| Compound | Symmetry | System | lab value | Method | Remark | Result |
|---|---|---|---|---|---|---|
| triclinic Ca(VO)₂(PO₄)₂·4H₂O | P1, triclinic | - | - | r2SCAN+U | - | EFG tensor eigenvalue Vzz for Ca -2.15 ×10²¹ V/m²; electric field gradient asymmetry η at the calcium nucleus 0.75; absolute value of the nuclear quadrupole coupling constant of calcium 2.12 MHz; max. NQR freq. (Ca) 0.427 MHz |
| triclinic Ag₈SeTe₃ | P1, triclinic | holes | - | r2SCAN + spin-orbit coupling | The undoped crystal's own electrons and holes change the coefficient by 10 μV/K or more up to 10¹⁹ per cm³ at 600 K and up to 10²⁰ at 900 K, and the second set's often at heavier doping and lower temperature too. Those values, of which some even have their sign reversed, hang on the gap, and on giving electrons and holes the same relaxation time. r2SCAN usually makes a gap too narrow. HSE06 gives these bands a gap of 0.56 eV | 900 K Seebeck coefficient when doped to 1e+18 carriers per cubic centimeter -107 uV/K; 900 K Seebeck coefficient when doped to 1e+19 carriers per cubic centimeter -20 uV/K; 900 K Seebeck coefficient when doped to 1e+20 carriers per cubic centimeter 252 uV/K; 900 K Seebeck coefficient when doped to 1e+21 carriers per cubic centimeter 106 uV/K |
| orthorhombic CrTi₅ | Cmmm, orthorhombic | - | - | r2SCAN | - | intraband plasma frequency 2.96 eV; Fermi velocity vF (rms) 2.68 ×10⁵ m/s; ρλ 16.2 ×10⁻¹⁶ Ω m²; min. plasma freq. 2.78 eV; maximum plasma energy ħω_p 3.28 eV; ρλ along the most favorable axis 13.4 ×10⁻¹⁶ Ω m² |
| Bi₂O₂Se(103) on top of PbS(110) | - | - | - | r2SCAN+rVV10 | - | separation work 0.643 J/m2; closest atomic contact across the interface 2.35 Å; interface dipole potential -0.106 eV |
| triclinic CaMoO₃ | P1̄, triclinic | - | CaMoO3 (Pnma): volume = 11.84 Å³/atom (diffraction) | r2SCAN+rVV10 | - | atomic volume 12.2 A^3/atom |
| tetragonal As₄Mg₂SiSn | I4̄, tetragonal | free carriers (electrons) | - | HSE06 + spin-orbit coupling | - | maximum power factor per unit relaxation time (PF/τ) for Seebeck magnitudes ≥ 100 μV/K at room temperature 9.2 ×10¹⁰ W/(m K² s); maximum power factor per unit relaxation time (PF/τ) for Seebeck magnitudes ≥ 100 μV/K at 600 K 40 ×10¹⁰ W/(m K² s) |
| ZnReO3 | R-3 | on the lattice of ZnMnO3 | - | SevenNet-0 (machine-learned potential) | - | lowest ω_opt(Γ) (< 0 if imaginary) -140.5 cm-1 |
| Li2CrBr4 | C2/m | +0.8% biaxial strain in the (010) plane | - | HSE06 | - | harmonic mean of the directional hole effective masses 2.554 m_e; maximum atom-resolved spin moment 3.741 μB; strain energy 0.264 meV atom⁻¹; average in-plane stress (tensile positive) 0.240 GPa |
| Fe(110) on GaN(10−10) (wurtzite structure) | - | - | Fe on GaN: Schottky barrier for electrons = 0.85 eV (n-type, chemically cleaned, air-exposed, I-V) | r2SCAN+rVV10 with HSE06 band edges | - | n-type barrier height 1.12 eV |
| trigonal Ge₂K₂O₇PbSr | P3, trigonal | - | - | PBEsol | - | median optical transition energy E_med 7.783 eV |
| rhombohedral Fe₂MgO₆Pb | R3, rhombohedral | - | - | r2SCAN+U | - | EFG tensor eigenvalue Vzz for Pb 14.2 ×10²¹ V/m²; electric field gradient asymmetry η at the lead nucleus 0.00; EFG tensor eigenvalue Vzz for Mg 0.60 ×10²¹ V/m²; electric field gradient asymmetry η at the magnesium nucleus 0.00; absolute value of the nuclear quadrupole coupling constant of magnesium 2.90 MHz; max. NQR freq. (Mg) 0.869 MHz |
| hexagonal AuIn₃Mg₃Rh₂ | P6̄2m, hexagonal | - | - | r2SCAN | - | electronic DOS at the Fermi energy 0.44 per eV per atom |
| V5WAl2 | P-4m2 | - | - | r2SCAN | - | electronic DOS at the Fermi energy 1.10 per eV per atom |
| a-Si₀.₆₁Ta₀.₁₈Al₀.₁₆Ti₀.₀₅O₂.₀₁ | - | - | - | a learned potential | - | ρ_mass 3.136 g/cc; total atom concentration 64.196 atoms/nm³; mean cation co-ordination number 4.213 |
| orthorhombic BiFS | Pnma, orthorhombic | - | - | r2SCAN+rVV10 | - | hole mass along the a-axis 0.82 m_e; mh* (∥ b) 0.94 m_e; hole effective mass along [001] 0.95 m_e |
| orthorhombic Al₂BaMg₁₀ | Fmmm, orthorhombic | - | - | r2SCAN | metallic, and in good metals electrons carry most of the heat | K/G 1.38; vl 5.78 km s⁻¹; shear sound velocity 3.51 km s⁻¹; average sound velocity 3.88 km s⁻¹; θ_Debye 401 K; theoretical minimum κL 0.86 W m-1 K-1 |